Q: What volume of the conventional unit cell has been measured for BaO (Fm-3m, Z = 4)?
A: 169.9 Å³, or 21.24 Å³ per atom.

Task: give the experimental result for BaMg2Sb2 (Al2CaSi2 type, P-3m1, 5 atoms per cell, X-ray diffraction).
Answer: volume of the conventional unit cell 159.6 Å³, or 31.92 Å³ per atom

Task: give the experimental result for AsF5 (P63/mmc, Z = 2).
Answer: volume of the conventional unit cell 185 Å³, or 15.42 Å³ per atom

Task: give the experimental result for Mo2N (tetragonal, I41/amd, Z = 4).
Answer: volume of the conventional unit cell 141.3 Å³, or 11.77 Å³ per atom

Q: What volume of the conventional unit cell has been measured for Bi2WO6 (Pca21, Z = 4, 298 K, powder XRD)?
A: 489.3 Å³, or 13.59 Å³ per atom.

Q: What volume of the conventional unit cell has been measured for Al2Fe2Bi2O9 (alloy, Pbam, 30 atoms per cell)?
A: 380.8 Å³, or 12.69 Å³ per atom.

Q: What volume of the conventional unit cell has been measured for RbPdAlF6 (Pnma, 36 atoms per cell, single crystal, single-crystal four-circle diffractometry)?
A: 521.8 Å³, or 14.49 Å³ per atom.

Q: What volume of the conventional unit cell has been measured for H4C6OF2 (P212121, 52 atoms per cell, 298 K, diffraction)?
A: 551.6 Å³, or 10.61 Å³ per atom.

Task: give the experimental result for DyP (NaCl type, Fm-3m, 8 atoms per cell, 298 K).
Answer: volume of the conventional unit cell 180.4 Å³, or 22.55 Å³ per atom

Q: What volume of the conventional unit cell has been measured for SiO2 (P3221, 9 atoms per cell, diffraction)?
A: 112.3 Å³, or 12.48 Å³ per atom.

Q: What volume of the conventional unit cell has been measured for Hg3SbAsS3 (P21/c, 32 atoms per cell, diffraction)?
A: 791.8 Å³, or 24.74 Å³ per atom.

Q: What volume of the conventional unit cell has been measured for CdSe (P63mc, Z = 2, diffraction)?
A: 112.2 Å³, or 28.05 Å³ per atom.

Q: What volume of the conventional unit cell has been measured for Cs2TiP4O13 (P-1, 40 atoms per cell, diffraction)?
A: 624 Å³, or 15.60 Å³ per atom.

Task: give the experimental result for Bi2Rb (C15, Fd-3m, 24 atoms per cell).
Answer: volume of the conventional unit cell 887.2 Å³, or 36.97 Å³ per atom

Task: give the experimental result for PdH18C6P2O6Cl2 (Cc, 140 atoms per cell, 125 K, diffraction).
Answer: volume of the conventional unit cell 1514 Å³, or 10.82 Å³ per atom

Task: give the experimental result for Y3Ga3Cr2O12 (garnet, Ia-3d, Z = 8).
Answer: volume of the conventional unit cell 1848 Å³, or 11.55 Å³ per atom

Task: give the experimental result for CuC4N10H10Br2 (P-1, 27 atoms per cell, 295 K, diffraction).
Answer: volume of the conventional unit cell 298.6 Å³, or 11.06 Å³ per atom

Q: What volume of the conventional unit cell has been measured for Na3MnPCO7 (P21/m, 26 atoms per cell, diffraction)?
A: 313.1 Å³, or 12.04 Å³ per atom.

Q: What volume of the conventional unit cell has been measured for C7H7CuNO6 (C2/c, Z = 4, 298 K, diffraction)?
A: 871.3 Å³, or 9.90 Å³ per atom.

Task: give the experimental result for NdRu2Ge2 (CeAl2Ga2 type, I4/mmm, Z = 2).
Answer: volume of the conventional unit cell 180.2 Å³, or 18.02 Å³ per atom

Q: What volume of the conventional unit cell has been measured for Zr2Al (I4/mcm, Z = 4, powder, X-ray diffraction)?
A: 258.4 Å³, or 21.54 Å³ per atom.

Q: What volume of the conventional unit cell has been measured for CeB6 (cubic, Pm-3m, 7 atoms per cell)?
A: 70.39 Å³, or 10.06 Å³ per atom.

Q: What volume of the conventional unit cell has been measured for LiB5H5 (P6422, Z = 6, 7 K, diffraction)?
A: 630.2 Å³, or 9.55 Å³ per atom.

Task: give the experimental result for TlClO3 (R3m, hexagonal axes, Z = 3, 298 K, X-ray powder diffraction).
Answer: volume of the conventional unit cell 260.3 Å³, or 17.35 Å³ per atom